LaMg2NbN4 (lanthanum magnesium niobium nitride) in Pmn21, #31, N vacancy, site 4b at 0.22 0.66 0.61 by r²SCAN with HSE06 band edges (remark: further charges may be stable) => number of unpaired electrons per defect of charge +3 0.00, number of unpaired electrons per defect of charge +2 1, number of unpaired electrons per defect of charge +1 0.00, number of unpaired electrons per defect of charge 0 1
intermetallic Mo6RuCo in Pm-3, #200 by GGA-PBEsol => single-crystal elastic constant C44 76.51 GPa, largest local spin magnetic moment μ_spin 0.808 μ_B, Poisson's ratio (Voigt–Reuss–Hill average) 0.333, speed of sound (longitudinal, polycrystalline) 6.333 km s⁻¹, transverse elastic wave velocity in the polycrystal 3.172 km s⁻¹, elastic Debye temperature θ_D 433.9 K
Nb5Al2C3 in R-3m by r²SCAN => CIELAB lightness 77, a* coordinate in CIELAB color space 2, color parameter b* 3, C* value in CIELAB color space 4
Ba2SmInSe5 in Cmc21 by PBE0 => unit-cell parameter a 4.307 Å, lattice parameter b 19.123 Å, unit-cell parameter c 13.436 Å; vs observed: a = 4.287, b = 18.805, c = 13.25 Å (153 K, diffraction, on the paper's own axes)
Ni3In2Au in P6/mmm by GGA-PBEsol => lowest ω_opt(Γ) (< 0 if imaginary) 28.93 cm^-1, ρ_ph(300 K) in the ab plane 19.41 μΩ·cm, ρ_c (phonon-limited, 300 K) 12.75 μΩ·cm, electron-phonon coupling constant λ 0.404, electronic MFP λ_e (T = 300 K) 6.609 nm
SrIn2O4 in R-3m, on the lattice of SrBi2O4 by HSE06+D3 => calculated band gap 1.78 eV; vs observed: unstrained SrIn2O4 (tunnel structure, Pnma): band gap = 3.6 eV
CaGeO3 perovskite in Pnma, Ca on Ge's site by r²SCAN with HSE06 band edges (remark: further charges may be stable) => charge-state transition level (-/2-) referenced to the VBM 1.52 eV, charge-state transition level (-/2-) under the CBM 2.37 eV
Sc2Pt9Sb (scandium platinum antimonide) in P4/mmm, #123 by r²SCAN => electric field gradient (EFG) V_zz at scandium nuclei 0.01 ×10²¹ V/m², electric field gradient (EFG) V_zz at antimony nuclei 4.07 ×10²¹ V/m², asymmetry parameter of the electric field gradient at Sb 0.00, Sb quadrupolar coupling magnitude 53.4 MHz, highest-frequency Sb NQR line 16.0 MHz
fluorite-type NiSi2(111) on top of cubic ZrC(100), lattice match 2 by r²SCAN+rVV10 => work of separation per unit area 2.54 J/m2, d_min (film–substrate) 1.90 Å, contact potential difference Φ(NiSi2) − Φ(ZrC) 0.484 eV
intermetallic Pd2ZrGa in Pmmn, #59 by r²SCAN => DOS(E_F) 0.64 per eV per atom
cubic HoTl(110)/cubic SrO(100) interface, lattice match 2 by r²SCAN+rVV10 with HSE06 band edges (remark: this method failed a lab check: a barrier's change between two metals on one substrate; 4f levels left out) => Schottky barrier to the conduction band -0.0893 eV, Schottky barrier to the valence band 4.86 eV
MgO24Si12 in P1, #1, no spin by r²SCAN => volume 13.9 Å3/atom
K3NaF6 in C2/c by r²SCAN => electron effective mass for density of states calculations 32 mₑ, effective DOS N_c (T = 300 K) 4.6e+21 per cm³, energy of the next same-spin conduction band above the lowest conduction band 0.00 eV, valence band DOS mass 29 mₑ, valence band effective density of states N_v at room temperature 3.9e+21 per cm³, valence-band separation E_v1 − E_v2 within the VBM spin channel 0.00 eV
Ga2Ge2O7 in P21/c by HSE => calculated band gap 4.48 eV
Au4Se4Br3Cl in P1 by rVV10 => bulk modulus 24 GPa
Li8Ga in I4/mmm by GGA-PBEsol (remark: doubtful) => mean nearest-neighbour (NN) spacing 2.854 Å, mean distance between the gallium site and the 12 closest atoms 2.868 Å